First-principles data

tetraindium tritelluride (Pnnm, No. 58), geometry optimized at the r²SCAN+rVV10 level; CAM-B3LYP; theoretical band gap 2.52 eV [observed: band gap = 0.48 eV]
perovskite rubidium cobalt fluoride; revPBE (remark: the highest of several); LO phonon at Γ 381 cm⁻¹